First-principles data

lithium metagermanate [Cmc2₁] by r2SCAN0 → static dielectric constant 6.2 [experiment: static permittivity = 6.36 (powder, Hakki-Coleman microwave resonator)]
BCu₂InSe₄(101) surface [I4̄], top layer Se, then B, from the bulk band edges by HSE06 → surface electron affinity 4.09 eV
K₂MgSe₆Zr₂ [C2/m] by r2SCAN+SOC → valence spin splitting 0.00 meV, valence spin splitting coefficient α 0.00 eV Å, conduction spin splitting 0.00 meV, conduction spin splitting coefficient α 0.00 eV Å
Na2Mn(SeO4)2·2H2O [P21/c] by r2SCAN+U → shear modulus 21 GPa, Young's modulus 55 GPa
SrIn2O4 [Fd-3m] by r²SCAN → rms displacement along one axis at 0 K (Sr) 0.040 Å, rms displacement along one axis at 0 K (In) 0.034 Å, rms displacement along one axis at 0 K (O) 0.057 Å
AlCrRuTi [F4̄3m] by r²SCAN → energy above hull 0.0 meV/atom, cohesive energy 5.12 eV/atom, density 6.67 g/cm³
gallium antimonide-I, complex formed by Zn at the Ga position and a Sb vacancy (ZnGa–VSb) by HSE06 (remark: the host may rearrange around Zn_Ga–v_Sb(-2); v_Sb(-1) can rearrange into a lower defect; v_Sb can rearrange into a lower defect) → binding energy (positive if they attract) (Fermi level at the conduction band's bottom) 0.32 eV
Li₇MnN₄ [P4₂/nmc] by HSE06 → calculated least direct gap 2.51 eV
BrCGd [C2/m] by r²SCAN → mean spins with what they induce (Gd) 7.06 μB
AsLaS₃ [Pna2₁] by r²SCAN → electrons per atom (filled shells, S 3p) 4.6, band centre from the valence band top (filled shells, S 3p) -2.83 eV
NbP₄Ta₂W [P6̄m2] by vdW-DF2 → formation energy -0.59 eV/atom
GeMgNi(100) surface [Pnma], top layer half a plane of Mg, then Ni, Ge, Ge, Ni, 2 Mg and Ni by r²SCAN → surface energy 1.19 J/m2